Computed values

Within r2SCAN meta-GGA, Ba2SmInSe5 (space group Cmc21) is found to have a volume of 30.9 Å³ per atom. Measurements on it find a volume of 29.67 Å³/atom (153 K, diffraction).
InAl2NAs2 (space group P3m1) was studied in DFT (PBEsol), where its volume equals 19.9 Å³ per atom.
KNaTaWO6 (space group P4bm) was studied in r2SCAN meta-GGA, where its volume equals 12.1 Å³ per atom.
TlCu(SO4)2 (space group P-3) was studied in r2SCAN+U, where its volume equals 13.6 Å³ per atom.
Mg4IrBi (space group C2/c) was studied in r2SCAN meta-GGA, where its volume equals 24.5 Å³ per atom.
La2MnSi2 (space group C2/m) was studied in r2SCAN meta-GGA, where its volume equals 23.9 Å³ per atom.
A random alloy of Al0.25Ti0.75B2 (space group P6/mmm) was studied in r2SCAN meta-GGA, where its volume equals 8.5 Å³ per atom.
Within r2SCAN meta-GGA, CaB2O4 (space group P21) is found to have a volume of 9.0 Å³ per atom. In the lab, CaB2O4 (Pccn) shows a volume of 10.35 Å³/atom (diffraction).
Within r2SCAN meta-GGA, La3Ag3Al2 (space group Pmm2) is found to have a volume of 25.3 Å³ per atom.
TaMoC (space group C2/m) was studied in r2SCAN meta-GGA, where its volume equals 13.2 Å³ per atom.
TiGe (space group P213) was studied in BEEF-vdW, where its volume equals 16.5 Å³ per atom.
Within DFT (PBEsol), PbZrO3 (space group P21/m) (-1.2% uniaxial strain along [010]) is found to have a volume of 13.6 Å³ per atom. In experiments on unstrained PbZrO3 (Pbam), the volume is 14.25 Å³/atom (300 K, diffraction).
Within r2SCAN meta-GGA, MgSb2H2F14 (space group Pnma) is found to have a volume of 14.1 Å³ per atom. Experimentally, MgSb2H2F14 (Pnma) has a volume of 14.14 Å³/atom (diffraction).
Within r2SCAN meta-GGA, Mg2CrPd8 (space group C2/m) is found to have a volume of 15.1 Å³ per atom.
SrPbMgH6 (space group P3m1) was studied in WC, where its volume equals 12.1 Å³ per atom.
β-PbO2 (space group P42/mnm) was studied in r2SCAN+rVV10, where its volume equals 14.0 Å³ per atom. Experiment gives PbO2 (P42/mnm) a volume of 13.88 Å³/atom (diffraction).
Within MACE-MPA-0+D3(BJ) (machine-learned potential), USb2O6 (space group C2/m) is found to have a volume of 15.2 Å³ per atom. In experiments on it, the volume is 14.96 Å³/atom (diffraction).
Pt2CuAl (space group Fm-3m) was studied in r2SCAN meta-GGA, where its volume equals 13.8 Å³ per atom.
VPd6In (space group P4/mmm) (at 2.5 GPa) was studied in r2SCAN+D3(BJ), where its volume equals 14.8 Å³ per atom.
Within r2SCAN meta-GGA, CaF2 (space group Pnma) is found to have a volume of 12.3 Å³ per atom. Measurements on CaF2 (Fm-3m) find a volume of 13.59 Å³/atom (298 K, diffraction).
Fe3Co2Pd (space group P4/mmm) was studied in r2SCAN meta-GGA, where its volume equals 12.2 Å³ per atom.
FeNb2O6 (space group C2/m) was studied in DFT (PBEsol), where its volume equals 12.1 Å³ per atom. Experiment gives FeNb2O6 (Pbcn) a volume of 11.47 Å³/atom (diffraction).
Al2V3S6 (space group P-31c) was studied in r2SCAN meta-GGA, where its volume equals 16.6 Å³ per atom.
Within r2SCAN meta-GGA, Er2Ni12P7 (space group P-6) is found to have a volume of 12.1 Å³ per atom.
FeSi2 (space group Fmmm) was studied in DFT (PBEsol), where its volume equals 12.0 Å³ per atom. In the lab, FeSi2 (P4/mmm) shows a volume of 12.47 Å³/atom (diffraction).
LaV3O9 (space group C2221) was studied in r2SCAN meta-GGA, where its volume equals 16.2 Å³ per atom.
SrCu2Zn5 (space group Immm) was studied in r2SCAN meta-GGA, where its volume equals 17.3 Å³ per atom.
Within r2SCAN+D3(BJ), InSbS (space group Cm) is found to have a volume of 27.8 Å³ per atom.
Na2HPS4 (space group Cm) was studied in DFT (PBEsol), where its volume equals 22.2 Å³ per atom.
Sr3ZnIn3 (space group C2/m) was studied in r2SCAN meta-GGA, where its volume equals 32.1 Å³ per atom.
Within r2SCAN+rVV10, K2PbNpCl8 (space group P2/m) is found to have a volume of 28.1 Å³ per atom.
BeCrP2O7 (space group P21) was studied in r2SCAN+U, where its volume equals 11.8 Å³ per atom.